Simulation summary

formula	symmetry	system	theory	remark	result	experiment
triclinic C₁₀H₁₆ClN₃O₃	P1̄	-	r²SCAN+rVV10	-	main component Vzz of the EFG tensor at Cl -3.02 ×10²¹ V/m²; quadrupole asymmetry parameter for chlorine 0.93; Cl quadrupolar coupling constant CQ (absolute value) 5.96 MHz; highest-frequency Cl NQR line 3.38 MHz	-
orthorhombic PdNi	Cmcm	alternating spin-up and spin-down (001) planes	r²SCAN	-	density of states N(E) averaged over approximately EF ± 0.4 eV 1.071 states/eV per atom; highest spin magnetic moment among all atomic sites 1.013 μB; relative energy E_rel (FM-initialized state taken as zero) 54.96 meV per Ni atom	-
tetragonal Ga₄Sb₃As	I4̄2m	Ce-on-Ga substitution	r²SCAN+rVV10 with HSE06 band edges	-	unpaired-spin count for q = 0 1	-
rhombohedral H₄GeNCl₃	R3	-	vdW-DF2	-	lowest zone-center optical phonon frequency (negative if imaginary) 62.57 1/cm	-
tetragonal ScRh₄Al₃	P4/mmm	-	r²SCAN	metallic, and in good metals electrons carry most of the heat	B/G ratio 2.01; P-wave velocity VP 6.39 km/s; shear sound velocity 3.49 km/s; mean sound velocity vm 3.90 km/s; TD 481 K; amorphous limit of the lattice thermal conductivity 1.3 W m⁻¹ K⁻¹	-
ZnTe	P6422	+0.75% uniaxial strain along [0001]	WC	-	strain energy per atom 0.293 meV/atom; σ (uniaxial, tension positive) 0.513 GPa	-
trigonal Pd₃As₂S₈	P3̄m1	-	HSE06	-	high-frequency dielectric constant ε∞ 6.30; refractive index 2.51; birefringence magnitude 0.159; reflectivity below the band gap 0.185; αel 46.8 Å³ per formula unit	-
F-43m ZnTe(100) on F-43m AlSb(100), fit 2	-	-	r²SCAN+rVV10 with HSE06 band edges	this method missed its lab check	conduction-band edge of ZnTe above that of AlSb 0.49 eV	-
Pd (001) coating on baddeleyite-type ZrO₂ (1̄11)	-	-	r²SCAN+rVV10	this method failed a lab check: a work of adhesion's change between two substrates	separation work 1.34 J/m2; work of adhesion (capped at twice the metal surface energy) 1.34 J/m2; contact angle (CA) 111 deg	-
tetragonal CaCu₂F₁₁	I4/mcm	-	r²SCAN + spin-orbit coupling	-	Cu orbital moment for magnetization along the c axis 0.032 μB; orbital moment per Cu atom (M ∥ a) 0.018 μB	-
orthorhombic RbBi₃S₅	Pnma	-	r²SCAN+rVV10	-	V/N 28.0 Å³/atom	RbBi3S5 (Pnnm): volume = 27.56 Å³/atom (diffraction)
chalcopyrite ZnGeAs2	I-42d	(101) surface	r²SCAN+rVV10	-	surface energy γ 0.89 J/m2	-
uvarovite (Ca₃Cr₂Si₃O₁₂)	-	-	AM05	-	K0 150 GPa	bulk modulus = 165.2 GPa (uvarovite)
rhombohedral CaMg₂Cu₂Si₂	R3̄m	-	r²SCAN	metallic, and in good metals electrons carry most of the heat	B/G ratio 1.33; P-wave velocity VP 6.28 km/s; shear sound velocity 3.85 km/s; mean sound velocity vm 4.25 km/s; TD 483 K; amorphous limit of the lattice thermal conductivity 1.1 W m⁻¹ K⁻¹	-
trigonal ZnFeNpO₆	P3̄1c	-	r²SCAN+U	-	magnitude of the Fe spin magnetic moment with spin-orbit coupling 4.01 μB	-
CuV2Se4	Pm	-	r²SCAN	-	logarithmic volume derivative of the magnetic moment 0.57; bulk modulus −V(∂P/∂V) 62.2 GPa	-
glauberite sodium calcium sulfate	-	-	r²SCAN	-	ωLO,max 1222 1/cm	-
tetragonal PtCu₄Au₃	I4/mmm	-	r²SCAN	-	ε1 at 633 nm -11; optical dielectric constant (imaginary part, 633 nm) 14	-
trigonal K₂LiCoH₆	P3̄m1	-	HSE06	-	calculated bandgap 4.52 eV	-
monoclinic V₄Rh	C2/m	-	r²SCAN	-	44 component of the elastic stiffness tensor in Voigt notation 80.3 GPa; 55 component of the elastic stiffness tensor in Voigt notation 88.3 GPa; 66 component of the elastic stiffness tensor in Voigt notation 85.5 GPa; 15 component of the elastic stiffness tensor in Voigt notation 4.9 GPa; 25 component of the elastic stiffness tensor in Voigt notation 0.2 GPa; 35 component of the elastic stiffness tensor in Voigt notation -2.4 GPa	-
Y4CuS3	Cmmm	-	r²SCAN	-	11 component of the elastic stiffness tensor in Voigt notation 132 GPa; 12 component of the elastic stiffness tensor in Voigt notation 37.9 GPa; 13 component of the elastic stiffness tensor in Voigt notation 85.3 GPa; 22 component of the elastic stiffness tensor in Voigt notation 179 GPa; 23 component of the elastic stiffness tensor in Voigt notation 28.8 GPa; 33 component of the elastic stiffness tensor in Voigt notation 150 GPa	-
Y3Rh	Pnma	-	r²SCAN	elastically unstable	crystallographic density Dx 5.63 g/cm3	-
rhombohedral SrNiSi₂	R3̄m	-	r²SCAN	-	bare Drude plasma energy 4.49 eV; lowest principal unscreened plasma frequency 3.30 eV; lowest plasmon frequency 14.72 eV; opaque-surface solar absorptance α_sol 54 %; fraction of daylight transmitted by a 10-nm-thick film 44 %; bandwidth of hyperbolic dispersion 0.00 eV	-
1L-PtTeS/1L-MoSeTe	-	-	r²SCAN+rVV10 with HSE06 band edges	unreliable, as it has next to no gap; this method failed a lab check: barrier for holes	valence-band edge of MoSeTe above that of PtTeS 1.12 eV	-
monoclinic Pt₄NiCu₅	C2/m	-	LDA	doubtful: it includes the strain energy of another functional's geometry	ΔEf -0.07 eV per atom	-
monoclinic K₃Sr₂PaS₆	C2/m	-	r²SCAN+rVV10	-	main component Vzz of the EFG tensor at Sr 3.07 ×10²¹ V/m²; quadrupole asymmetry parameter for strontium 0.03; Sr quadrupolar coupling constant CQ (absolute value) 22.6 MHz; highest-frequency Sr NQR line 3.77 MHz; main component Vzz of the EFG tensor at Pa 4.58 ×10²¹ V/m²; quadrupole asymmetry parameter for protactinium 0.32	-
tetragonal CaMnCuC	P4/nmm	-	r²SCAN	-	average partial charge on calcium by Bader partitioning 1.37 e; average partial charge on manganese by Bader partitioning 0.78 e; average partial charge on copper by Bader partitioning -0.55 e; average partial charge on carbon by Bader partitioning -1.61 e	-
MgMnP	P4/nmm	-	r²SCAN	-	ε1 at 633 nm 7.7; optical dielectric constant (imaginary part, 633 nm) 15	-
hexagonal Mg₃Zr₄	P6₃/m	-	r²SCAN	-	number of interstitial electrons per formula unit 0.02	-
MgCdS2	P3m1	+2% biaxial strain in the (10-10) plane, other dimensions held	GLLB-SC	-	mh* (harmonic average over directions) 0.641 mₑ	-
Sr2PdCu2	C2/c	-	r²SCAN	-	imaginary dielectric function ε2 (interband only) at 0.5 eV 68; imaginary dielectric function ε2 (interband only) at 0.75 eV 41; imaginary dielectric function ε2 (interband only) at 1 eV 24; imaginary dielectric function ε2 (interband only) at 1.25 eV 17; imaginary dielectric function ε2 (interband only) at 1.5 eV 14; imaginary dielectric function ε2 (interband only) at 2 eV 9.8	-
tetragonal YTiGa	P4/nmm	-	r²SCAN	-	spontaneous magnetization 0.38 T; electron spin polarisation at εF 52 %	-